Simulation summary

We ran DFT-PBEsol on Au2Al [Cmc21, No. 36] and found that its lowest q = 0 optical phonon frequency ν_opt (minus sign if imaginary) is 39.50 1/cm.

We ran DFT-PBEsol on TiZnGe [P-6m2, No. 187] and found that its lowest q = 0 optical phonon frequency ν_opt (minus sign if imaginary) is 66.85 1/cm.

We ran DFT-r2SCAN on B1 TaC (under uniaxial strain of +1.5% in the [111] direction) and found that its lowest q = 0 optical phonon frequency ν_opt (minus sign if imaginary) is 527.0 1/cm.

We ran GFN1-xTB (tight binding) on WMo2S2Se4 [Cm] (+1.2% uniaxial strain along [010]) and found that its lowest q = 0 optical phonon frequency ν_opt (minus sign if imaginary) is 79.84 1/cm.

When AlInO3 [P63/mmc, No. 194] is calculated with DFT-PBEsol, the lowest q = 0 optical phonon frequency ν_opt (minus sign if imaginary) is -174.9 1/cm.

When NbRh3 [Pm-3m, No. 221] is calculated with DFT-HSE06, the lowest q = 0 optical phonon frequency ν_opt (minus sign if imaginary) is 147.7 1/cm.

When ordered AuGaSe0.5S1.5 [Cm, No. 8] is calculated with DFT-PBEsol, the lowest q = 0 optical phonon frequency ν_opt (minus sign if imaginary) is 53.02 1/cm.

When Cu3Au-type PtCu3 (under biaxial strain of +2.4% in the (001) plane, other dimensions fixed) is calculated with DFT-r2SCAN, the lowest q = 0 optical phonon frequency ν_opt (minus sign if imaginary) is 123.8 1/cm.

We ran rVV10 on InAlS3 [C2/m, No. 12] and found that its lowest q = 0 optical phonon frequency ν_opt (minus sign if imaginary) is 47.35 1/cm.

When Lu2BiSbO6 [R3] (-0.5% biaxial strain in the (0001) plane) is calculated with DFT-PBEsol, the lowest q = 0 optical phonon frequency ν_opt (minus sign if imaginary) is 76.47 1/cm, the ⟨ε_∞⟩ is 5.166, the long-wavelength index of refraction (isotropic average) is 2.273 and the refractive index difference n_e − n_o is -0.050.

When Sr2SiO4 [Fddd] is calculated with DFT-PBEsol, the lowest q = 0 optical phonon frequency ν_opt (minus sign if imaginary) is 67.40 1/cm, the ⟨ε_∞⟩ is 3.131, the average κ_L at 300 K is 4.422 W/m-K, the isotopically pure lattice thermal conductivity κ_pure at 300 K, averaged over x, y and z is 4.443 W/m-K and the long-wavelength index of refraction (isotropic average) is 1.769. In experiments on Sr2SiO4 (P21/c), the refractive index is 1.732 (at 589 nm, middle principal value, immersion).

We ran DFT-r2SCAN on BaMg2Cu2 [I4/mmm, No. 139] (lattice fixed to that of CaMg2Cu2) and found that its lowest q = 0 optical phonon frequency ν_opt (minus sign if imaginary) is 114.7 1/cm.

We ran DFT-PBEsol on ScMo5 [Cmmm] and found that its lowest q = 0 optical phonon frequency ν_opt (minus sign if imaginary) is 179.1 1/cm, its total EPC strength λ is 0.278 and its electron mean free path at 300 K is 12.20 nm.

We ran SOGGA on Rb2PtSe2 [Immm] and found that its lowest q = 0 optical phonon frequency ν_opt (minus sign if imaginary) is 53.14 1/cm.

When YNi4Ge [Cmmm, No. 65] is calculated with DFT-PBEsol, the lowest q = 0 optical phonon frequency ν_opt (minus sign if imaginary) is 108.2 1/cm.

We ran HISS on YCoAl2 [Cmcm, No. 63] (under uniaxial strain of +1.5% in the [100] direction) and found that its lowest q = 0 optical phonon frequency ν_opt (minus sign if imaginary) is 116.5 1/cm.

When ZrMoSe3Te [P3m1, No. 156] is calculated with r2SCAN+rVV10, the lowest q = 0 optical phonon frequency ν_opt (minus sign if imaginary) is 19.56 1/cm.

We ran DFT-PBEsol on SrAgIn [Imm2, No. 44] ((001)-plane biaxial strain: -1.5%) and found that its lowest q = 0 optical phonon frequency ν_opt (minus sign if imaginary) is 64.41 1/cm.

When Hf3Te2 [I4/mmm, No. 139] is calculated with vdW-DF2, the lowest q = 0 optical phonon frequency ν_opt (minus sign if imaginary) is 51.32 1/cm.

We ran DFT-r2SCAN on YAuO2 [P63/mmc, No. 194] and found that its lowest q = 0 optical phonon frequency ν_opt (minus sign if imaginary) is 26.32 1/cm, its ⟨ε_∞⟩ is 5.118, its long-wavelength index of refraction (isotropic average) is 2.262 and its refractive index difference n_e − n_o is -0.105.

When Cs2SeI4 [I4/mmm] is calculated with DFT-r2SCAN, the lowest q = 0 optical phonon frequency ν_opt (minus sign if imaginary) is 15.42 1/cm.

When ordered Mg0.5Hg0.5SnP2 [I-4, No. 82] is calculated with vdW-DF-cx, the lowest q = 0 optical phonon frequency ν_opt (minus sign if imaginary) is 47.59 1/cm.

We ran MACE-MPA-0 (machine-learned potential) on Cu5Ir [P4/mmm, No. 123] and found that its lowest q = 0 optical phonon frequency ν_opt (minus sign if imaginary) is 69.46 1/cm.

We ran PET-OMat-S (machine-learned potential) on SrIn2H2 [P-3m1, No. 164] and found that its lowest q = 0 optical phonon frequency ν_opt (minus sign if imaginary) is 53.68 1/cm.

When YScIn2N4 [P4mm] (-2% biaxial strain in the (001) plane) is calculated with HISS, the lowest q = 0 optical phonon frequency ν_opt (minus sign if imaginary) is 118.4 1/cm.

When ordered Cd0.4Mg0.6S0.2Te0.8 [R3m, No. 160] is calculated with DFT-r2SCAN, the lowest q = 0 optical phonon frequency ν_opt (minus sign if imaginary) is 23.87 1/cm.

We ran DFT-r2SCAN on LuTaS4 [C2/c, No. 15] and found that its lowest q = 0 optical phonon frequency ν_opt (minus sign if imaginary) is 70.03 1/cm.

When In2AlAs3 [Imm2, No. 44] is calculated with DFT-PBEsol, the lowest q = 0 optical phonon frequency ν_opt (minus sign if imaginary) is 50.19 1/cm.

When Ti4PdPtNi2Si4 [Pm] is calculated with MACE-MPA-0 (machine-learned potential), the lowest q = 0 optical phonon frequency ν_opt (minus sign if imaginary) is 96.08 1/cm.

When C2Cl4S2 [P21/c] (at 3 GPa) is calculated with r2SCAN+D3(BJ), the lowest q = 0 optical phonon frequency ν_opt (minus sign if imaginary) is 46.98 1/cm.

When BeCd2Zn2S5 [Imm2] is calculated with DFT-PBEsol, the lowest q = 0 optical phonon frequency ν_opt (minus sign if imaginary) is 45.29 1/cm, the ⟨ε_∞⟩ is 6.118 and the long-wavelength index of refraction (isotropic average) is 2.474.

We ran DFT-PBEsol on Zr2VAl3 [R-3m, No. 166] (under uniaxial strain of -2.4% in the [0001] direction) and found that its lowest q = 0 optical phonon frequency ν_opt (minus sign if imaginary) is 132.1 1/cm.